Q: What does PBEsol+DMFT give for Pt2PdSb2 in R-3m, no. 166?
A: The electronic heat capacity coefficient γ is 4.340 mJ/(mol K²).

Task: estimate the r2SCAN+DMFT at 600 K with a fixed double counting result for tau-Ni21B6Sb2.
Answer: magnetic ions' share of the states at the poorer edge of the gap by DMFT, taken as 0 if there is no gap or a wide band sets it 0.00 % and electronic heat capacity coefficient by DMFT 70.8 mJ/(mol K²)

Task: estimate the PBEsol+DMFT result for Zr2NiAs2 in P63/mmc.
Answer: electronic heat capacity coefficient γ 1.190 mJ/(mol K²)

Q: What does r2SCAN meta-GGA give for CsCl-type caesium iodide (CsI) in Pm-3m, no. 221?
A: The mean linear thermal expansion coefficient at 300 K is 48.33 10⁻⁶/K, the mean Grüneisen parameter at 300 K is 2.115, the heat capacity at constant pressure at 300 K is 54.20 J/(mol K) and the entropy at 298.15 K is 123.50 J/(mol K).
When it is measured, the linear thermal expansion coefficient is 48.6 10⁻⁶/K (CsCl type), the Grüneisen parameter is 2.01, the heat capacity is 52.8 J/(mol K) (298.15 K, evaluated compilation) and the standard entropy is 123 J/(mol K) (cubic).

Q: What does r2SCAN meta-GGA give for Pd5Mg2P in Pbam, no. 55?
A: The energy above hull is 16 meV/atom, the cohesive energy is 4.05 eV/atom, the states at Fermi level is 0.36 per eV per atom, the unenhanced Sommerfeld coefficient is 6.88 mJ/(mol K²) and the density is 8.65 g/cm³.

Q: What does r2SCAN meta-GGA give for IrSbP in P21/c, no. 14?
A: The vibrational entropy (50 K) is 5.4 J/(mol K), the vibrational entropy (100 K) is 22.8 J/(mol K), the vibrational entropy (200 K) is 57.0 J/(mol K), the vibrational entropy (298 K) is 82.2 J/(mol K), the vibrational entropy (600 K) is 131.4 J/(mol K) and the vibrational entropy (1000 K) is 168.9 J/(mol K).

Q: What does r2SCAN+rVV10 give for Cs2SiP2 in Ibam, no. 72?
A: The vibrational entropy (50 K) is 39.0 J/(mol K), the vibrational entropy (100 K) is 83.5 J/(mol K), the vibrational entropy (200 K) is 146.0 J/(mol K), the vibrational entropy (298 K) is 189.0 J/(mol K), the vibrational entropy (600 K) is 271.5 J/(mol K) and the vibrational entropy (1000 K) is 334.0 J/(mol K).

Q: What does r2SCAN, harmonic, at constant volume give for Ru3Ti2Sc in P4/mmm, no. 123?
A: The harmonic heat capacity at 298 K by r2SCAN is 136.8 J/(mol K).

Q: What does r2SCAN meta-GGA give for MnGa2Se4 in I-42m?
A: The isochoric heat capacity (50 K) is 58.8 J/(mol K), the isochoric heat capacity (100 K) is 114.1 J/(mol K), the isochoric heat capacity (200 K) is 154.7 J/(mol K), the isochoric heat capacity (298 K) is 165.2 J/(mol K), the isochoric heat capacity (600 K) is 172.2 J/(mol K) and the isochoric heat capacity (1000 K) is 173.6 J/(mol K).

Task: estimate the r2SCAN, harmonic, at constant volume result for Zr4BN in Imma, no. 74.
Answer: harmonic heat capacity at 298 K by r2SCAN 123.6 J/(mol K)

Q: What does PBEsol+DMFT give for WC-type vanadium(IV) carbide (VC)?
A: The electronic heat capacity coefficient γ is 6.972 mJ/(mol K²).
As measured, VC (Fm-3m) has a Sommerfeld coefficient of 3.14 mJ/(mol K²) (nearly stoichiometric, composition closest to 1:1).

Task: estimate the r2SCAN meta-GGA result for Ir4Cr3V in I4/mmm, no. 139.
Answer: energy above hull 15 meV/atom, cohesive energy 5.78 eV/atom, states at Fermi level 0.78 per eV per atom, unenhanced Sommerfeld coefficient 14.64 mJ/(mol K²), density 14.8 g/cm³ and formation energy with spin-orbit coupling -0.325 eV/atom

Task: estimate the r2SCAN meta-GGA result for Nb3Ti in Fm-3m, no. 225.
Answer: lowest optical phonon at the zone centre (negative if imaginary) 99.53 cm⁻¹, mean linear thermal expansion coefficient at 300 K 8.824 10⁻⁶/K, mean Grüneisen parameter at 300 K 1.780, heat capacity at constant pressure at 300 K 101.96 J/(mol K) and entropy at 298.15 K 154.32 J/(mol K)

Task: estimate the r2SCAN meta-GGA result for Zn3Ti4 in P6/mmm, no. 191.
Answer: energy above hull 27 meV/atom, cohesive energy 3.51 eV/atom, states at Fermi level 0.84 per eV per atom, unenhanced Sommerfeld coefficient 13.86 mJ/(mol K²) and density 5.97 g/cm³

Task: estimate the r2SCAN meta-GGA result for Ni4Ca2Ge3P in P4mm, no. 99.
Answer: energy above hull 1 meV/atom, cohesive energy 4.43 eV/atom, states at Fermi level 0.57 per eV per atom, unenhanced Sommerfeld coefficient 13.5 mJ/(mol K²) and density 5.93 g/cm³

Q: What does PBEsol+DMFT give for InFe4Ti in F-43m, no. 216 (biaxially strained by +0.8% in the (111) plane)?
A: The electronic heat capacity coefficient γ is 63.30 mJ/(mol K²).

Task: estimate the r2SCAN meta-GGA result for La7IrPt4 in Cm.
Answer: energy above hull 11 meV/atom, cohesive energy 5.81 eV/atom, states at Fermi level 0.69 per eV per atom, unenhanced Sommerfeld coefficient 19.6 mJ/(mol K²), density 9.13 g/cm³ and formation energy with spin-orbit coupling -0.996 eV/atom

Q: What does r2SCAN meta-GGA give for Sc2Ni3Al5 in Cmc21?
A: The energy above hull is 73 meV/atom, the cohesive energy is 4.61 eV/atom, the states at Fermi level is 0.45 per eV per atom, the unenhanced Sommerfeld coefficient is 10.5 mJ/(mol K²) and the density is 4.41 g/cm³.

Task: estimate the PBEsol+DMFT result for RhZrMg in P4/nmm, no. 129.
Answer: electronic heat capacity coefficient γ 3.924 mJ/(mol K²)

Task: estimate the r2SCAN meta-GGA result for potassium hexafluoropalladate(IV) (K2PdF6) in P-3m1, no. 164.
Answer: isochoric heat capacity (50 K) 54.9 J/(mol K), isochoric heat capacity (100 K) 111.6 J/(mol K), isochoric heat capacity (200 K) 166.5 J/(mol K), isochoric heat capacity (298 K) 190.8 J/(mol K), isochoric heat capacity (600 K) 214.2 J/(mol K) and isochoric heat capacity (1000 K) 220.5 J/(mol K)

Task: estimate the r2SCAN meta-GGA result for Sc2FeSi2 in C2/m.
Answer: energy above hull 0.0 meV/atom, states at Fermi level 0.39 per eV per atom, unenhanced Sommerfeld coefficient 4.60 mJ/(mol K²) and density 4.07 g/cm³

Task: estimate the PBEsol+DMFT result for Au3Mo4O12 in Im-3, no. 204 (biaxially strained by +2% in the (001) plane).
Answer: electronic heat capacity coefficient γ 19.46 mJ/(mol K²)

Task: estimate the r2SCAN meta-GGA result for SnAl3IrY3Ge in P-6, no. 174.
Answer: energy above hull 33 meV/atom, cohesive energy 5.07 eV/atom, states at Fermi level 0.24 per eV per atom, unenhanced Sommerfeld coefficient 5.04 mJ/(mol K²), density 6.51 g/cm³ and formation energy with spin-orbit coupling -0.913 eV/atom

Task: estimate the PET-OMAD-S (machine-learned potential) result for BaAs2P in C2/m, no. 12.
Answer: lowest optical phonon at the zone centre (negative if imaginary) 53.20 cm⁻¹, mean linear thermal expansion coefficient at 300 K 14.43 10⁻⁶/K, mean Grüneisen parameter at 300 K 1.145, heat capacity at constant pressure at 300 K 94.96 J/(mol K) and entropy at 298.15 K 151.52 J/(mol K)